DFT results

Task: estimate the r²SCAN shifted to the HSE06 gap result for InBF4 (Pmn2_1).
Answer: refractive index in the long-wavelength limit 1.57, high-frequency dielectric constant ε∞ 2.46, refractive index at 589 nm 1.60, optical anisotropy Δn in the long-wavelength limit 0.011, Δn(589 nm) 0.015 and Abbe number 25

Task: estimate the r²SCAN+rVV10 shifted to the HSE06 gap result for C14H14Cl2N2O4 (P-1).
Answer: refractive index in the long-wavelength limit 1.70, high-frequency dielectric constant ε∞ 2.89, refractive index at 589 nm 1.73, optical anisotropy Δn in the long-wavelength limit 0.075, Δn(589 nm) 0.086 and Abbe number 35

Task: estimate the r²SCAN+U shifted to the HSE06 gap result for Na4MnO4 (P-1).
Answer: refractive index in the long-wavelength limit 1.76, high-frequency dielectric constant ε∞ 3.09, refractive index at 589 nm 1.84, optical anisotropy Δn in the long-wavelength limit 0.132, Δn(589 nm) 0.187 and direct-transition absorption onset at α = 1 × 10⁴ cm⁻¹ 2.56 eV

Q: What does r²SCAN shifted to the HSE06 gap give for Li2CePrO2Te2 (P4mm)?
A: The refractive index in the long-wavelength limit is 2.22, the high-frequency dielectric constant ε∞ is 4.91, the refractive index at 589 nm is 2.29, the optical anisotropy Δn in the long-wavelength limit is 0.071, the Δn(589 nm) is 0.084 and the Abbe number is 22.

Q: What does r²SCAN shifted to the HSE06 gap give for LiAgNpO5 (C2/c)?
A: The refractive index in the long-wavelength limit is 2.57, the high-frequency dielectric constant ε∞ is 6.63, the refractive index at 589 nm is 1.73, the optical anisotropy Δn in the long-wavelength limit is 0.639, the Δn(589 nm) is 0.901 and the direct-transition absorption onset at α = 1 × 10⁴ cm⁻¹ is 1.49 eV.

Q: What does r²SCAN shifted to the HSE06 gap give for BaMgB2O5 (P2_1/c)?
A: The refractive index in the long-wavelength limit is 1.67, the high-frequency dielectric constant ε∞ is 2.78, the refractive index at 589 nm is 1.68, the optical anisotropy Δn in the long-wavelength limit is 0.057, the Δn(589 nm) is 0.060 and the Abbe number is 66.

Q: What does r²SCAN shifted to the HSE06 gap give for LiLa3GeS7 (P6_3)?
A: The refractive index in the long-wavelength limit is 2.50, the high-frequency dielectric constant ε∞ is 6.24, the refractive index at 589 nm is 2.65, the optical anisotropy Δn in the long-wavelength limit is 0.004, the Δn(589 nm) is 0.004 and the Abbe number is 13.

Task: estimate the r²SCAN+rVV10 shifted to the HSE06 gap result for C10H12CoN2O6S (C2/c).
Answer: refractive index in the long-wavelength limit 1.71, high-frequency dielectric constant ε∞ 2.94, refractive index at 589 nm 1.75, optical anisotropy Δn in the long-wavelength limit 0.298, Δn(589 nm) 0.335 and Abbe number 27

Q: What does r²SCAN+U shifted to the HSE06 gap give for CaMgMnCl6 (P4_2nm)?
A: The refractive index in the long-wavelength limit is 1.72, the high-frequency dielectric constant ε∞ is 2.97, the refractive index at 589 nm is 1.75, the optical anisotropy Δn in the long-wavelength limit is 0.022, the Δn(589 nm) is 0.022 and the Abbe number is 45.

Q: What does r²SCAN shifted to the HSE06 gap give for Ba2PbAs2O6 (R-3m)?
A: The refractive index in the long-wavelength limit is 2.05, the high-frequency dielectric constant ε∞ is 4.22, the refractive index at 589 nm is 2.12, the optical anisotropy Δn in the long-wavelength limit is 0.045, the Δn(589 nm) is 0.057 and the Abbe number is 22.

Task: estimate the r²SCAN shifted to the HSE06 gap result for TiSnO4 (Cm).
Answer: refractive index in the long-wavelength limit 2.14, high-frequency dielectric constant ε∞ 4.60, refractive index at 589 nm 2.21, optical anisotropy Δn in the long-wavelength limit 0.155, Δn(589 nm) 0.166 and Abbe number 24

Task: estimate the r²SCAN+rVV10 shifted to the HSE06 gap result for KHg2RuCl8 (P-1).
Answer: refractive index in the long-wavelength limit 1.95, high-frequency dielectric constant ε∞ 3.79, refractive index at 589 nm 2.03, optical anisotropy Δn in the long-wavelength limit 0.141, Δn(589 nm) 0.164 and direct-transition absorption onset at α = 1 × 10⁴ cm⁻¹ 2.28 eV

Task: estimate the r²SCAN+rVV10 shifted to the HSE06 gap result for C6H18MnN4Se3Sn (P-1).
Answer: refractive index in the long-wavelength limit 1.98, high-frequency dielectric constant ε∞ 3.91, refractive index at 589 nm 2.07, optical anisotropy Δn in the long-wavelength limit 0.095, Δn(589 nm) 0.127 and direct-transition absorption onset at α = 1 × 10⁴ cm⁻¹ 2.60 eV

Q: What does r²SCAN+rVV10 shifted to the HSE06 gap give for Na3AcBi2S6 (C2/m)?
A: The refractive index in the long-wavelength limit is 2.62, the high-frequency dielectric constant ε∞ is 6.88, the refractive index at 589 nm is 2.85, the optical anisotropy Δn in the long-wavelength limit is 0.151, the Δn(589 nm) is 0.199 and the Abbe number is 9.0.

Q: What does r²SCAN+rVV10 shifted to the HSE06 gap give for Ba8Bi4H2O (I4/mmm)?
A: The refractive index in the long-wavelength limit is 2.99, the high-frequency dielectric constant ε∞ is 8.92, the refractive index at 589 nm is 3.76, the optical anisotropy Δn in the long-wavelength limit is 0.064, the Δn(589 nm) is 0.458 and the direct-transition absorption onset at α = 1 × 10⁴ cm⁻¹ is 1.08 eV.

Q: What does r²SCAN shifted to the HSE06 gap give for Ra3SrZn2W2O12 (R3m)?
A: The refractive index in the long-wavelength limit is 2.13, the high-frequency dielectric constant ε∞ is 4.54, the refractive index at 589 nm is 2.19, the optical anisotropy Δn in the long-wavelength limit is 0.001, the Δn(589 nm) is 0.001 and the Abbe number is 28.

Q: What does r²SCAN shifted to the HSE06 gap give for RbLuO2 (R-3m)?
A: The refractive index in the long-wavelength limit is 1.86, the high-frequency dielectric constant ε∞ is 3.45, the refractive index at 589 nm is 1.89, the optical anisotropy Δn in the long-wavelength limit is 0.055, the Δn(589 nm) is 0.059 and the Abbe number is 43.

Task: estimate the r²SCAN+rVV10 shifted to the HSE06 gap result for SnSe (Cmcm).
Answer: refractive index in the long-wavelength limit 3.16, high-frequency dielectric constant ε∞ 9.96, refractive index at 589 nm 4.22, optical anisotropy Δn in the long-wavelength limit 1.075, Δn(589 nm) 2.761 and direct-transition absorption onset at α = 1 × 10⁴ cm⁻¹ 1.62 eV
Experimentally, SnSe (Pnma) has a refractive index of 3.595 (extrapolated to infinite wavelength) and an electronic permittivity of 16 (single crystal, along c, 295 K, far-infrared reflectance).

Q: What does r²SCAN+rVV10 shifted to the HSE06 gap give for RbGeVTe3 (P2_1/m)?
A: The refractive index in the long-wavelength limit is 3.46, the high-frequency dielectric constant ε∞ is 12.0, the refractive index at 589 nm is 3.22, the optical anisotropy Δn in the long-wavelength limit is 1.189, the Δn(589 nm) is 0.776 and the direct-transition absorption onset at α = 1 × 10⁴ cm⁻¹ is 0.70 eV.

Q: What does r²SCAN+U shifted to the HSE06 gap give for NaCoPO4 (P2_1/c)?
A: The refractive index in the long-wavelength limit is 1.57, the high-frequency dielectric constant ε∞ is 2.47, the refractive index at 589 nm is 1.59, the optical anisotropy Δn in the long-wavelength limit is 0.001, the Δn(589 nm) is 0.002 and the Abbe number is 52.

Q: What does r²SCAN+U shifted to the HSE06 gap give for MgFeF4 (C2/c)?
A: The refractive index in the long-wavelength limit is 1.48, the high-frequency dielectric constant ε∞ is 2.18, the refractive index at 589 nm is 1.49, the optical anisotropy Δn in the long-wavelength limit is 0.007, the Δn(589 nm) is 0.008 and the Abbe number is 81.

Task: estimate the r²SCAN shifted to the HSE06 gap result for CsTlRuF6 (Imm2).
Answer: refractive index in the long-wavelength limit 1.60, high-frequency dielectric constant ε∞ 2.55, refractive index at 589 nm 1.62, optical anisotropy Δn in the long-wavelength limit 0.004, Δn(589 nm) 0.007 and direct-transition absorption onset at α = 1 × 10⁴ cm⁻¹ 2.58 eV

Q: What does r²SCAN shifted to the HSE06 gap give for BaMgZnV2O8 (Iba2)?
A: The refractive index in the long-wavelength limit is 2.02, the high-frequency dielectric constant ε∞ is 4.09, the refractive index at 589 nm is 2.07, the optical anisotropy Δn in the long-wavelength limit is 0.035, the Δn(589 nm) is 0.038 and the Abbe number is 28.

Task: estimate the r²SCAN shifted to the HSE06 gap + SOC result for KBa2PaO5 (Immm).
Answer: refractive index in the long-wavelength limit 1.85, high-frequency dielectric constant ε∞ 3.42, refractive index at 589 nm 1.88, optical anisotropy Δn in the long-wavelength limit 0.058, Δn(589 nm) 0.062 and Abbe number 36

Task: estimate the r²SCAN+rVV10 shifted to the HSE06 gap result for Ba11Cd6Sb12 (C2/m).
Answer: refractive index in the long-wavelength limit 3.38, high-frequency dielectric constant ε∞ 11.4, refractive index at 589 nm 4.14, optical anisotropy Δn in the long-wavelength limit 0.213, Δn(589 nm) 0.169 and direct-transition absorption onset at α = 1 × 10⁴ cm⁻¹ 1.01 eV

Q: What does r²SCAN+rVV10 shifted to the HSE06 gap give for K3MgCd2Cl9 (P-3m1)?
A: The refractive index in the long-wavelength limit is 1.71, the high-frequency dielectric constant ε∞ is 2.92, the refractive index at 589 nm is 1.73, the optical anisotropy Δn in the long-wavelength limit is 0.000, the Δn(589 nm) is 0.001 and the Abbe number is 38.

Task: estimate the r²SCAN shifted to the HSE06 gap result for RbF·H2O (Pnma).
Answer: refractive index in the long-wavelength limit 1.42, high-frequency dielectric constant ε∞ 2.02, refractive index at 589 nm 1.43, optical anisotropy Δn in the long-wavelength limit 0.027, Δn(589 nm) 0.027 and Abbe number 92

Q: What does r²SCAN+U shifted to the HSE06 gap give for Dy5V2O12 (P-1)?
A: The refractive index in the long-wavelength limit is 2.27, the high-frequency dielectric constant ε∞ is 5.14, the refractive index at 589 nm is 1.91, the optical anisotropy Δn in the long-wavelength limit is 0.401, the Δn(589 nm) is 1.623 and the direct-transition absorption onset at α = 1 × 10⁴ cm⁻¹ is 1.77 eV.

Task: estimate the r²SCAN shifted to the HSE06 gap result for CsBa2BiO5 (Immm).
Answer: refractive index in the long-wavelength limit 2.00, high-frequency dielectric constant ε∞ 3.98, refractive index at 589 nm 2.07, optical anisotropy Δn in the long-wavelength limit 0.067, Δn(589 nm) 0.075 and Abbe number 17

Q: What does r²SCAN+U shifted to the HSE06 gap give for Sr5La3Mn4W4O24 (P1)?
A: The refractive index in the long-wavelength limit is 2.26, the high-frequency dielectric constant ε∞ is 5.09, the refractive index at 589 nm is 2.26, the optical anisotropy Δn in the long-wavelength limit is 0.027, the Δn(589 nm) is 0.174 and the direct-transition absorption onset at α = 1 × 10⁴ cm⁻¹ is 1.43 eV.

Task: estimate the r²SCAN shifted to the HSE06 gap result for Y3TiO5(OH)3 (P2_1/m).
Answer: refractive index in the long-wavelength limit 1.88, high-frequency dielectric constant ε∞ 3.55, refractive index at 589 nm 1.91, optical anisotropy Δn in the long-wavelength limit 0.016, Δn(589 nm) 0.016 and Abbe number 46

Q: What does r²SCAN+rVV10 shifted to the HSE06 gap give for Ca2PI (R-3m)?
A: The refractive index in the long-wavelength limit is 2.35, the high-frequency dielectric constant ε∞ is 5.51, the refractive index at 589 nm is 2.55, the optical anisotropy Δn in the long-wavelength limit is 0.006, the Δn(589 nm) is 0.045 and the direct-transition absorption onset at α = 1 × 10⁴ cm⁻¹ is 2.69 eV.